DFT results

* schreibersite (Fe3P): r2SCAN+rVV10 bulk elastic modulus 180 GPa [experimental value: bulk modulus = 159 GPa (tetragonal schreibersite, powder, 300 K, synchrotron X-ray diffraction in diamond anvil cell)]
* Cd4HgSTe4 in R3m: Stillinger-Weber (force field) bulk elastic modulus 46 GPa
* CaNiSi2 in P63/mmc: r²SCAN bulk elastic modulus 91 GPa
* Ni2Si3Ti3 in Cmcm: r²SCAN bulk elastic modulus 176 GPa
* Cu4Sb in I4/m: r²SCAN bulk elastic modulus 121 GPa
* InPd3Sr4 in Pmm2: r²SCAN bulk elastic modulus 37 GPa
* Ba2YPtO6 in Fm-3m: r²SCAN bulk elastic modulus 148 GPa
* B4IrRu4Y2 in Fmmm: r²SCAN bulk elastic modulus 204 GPa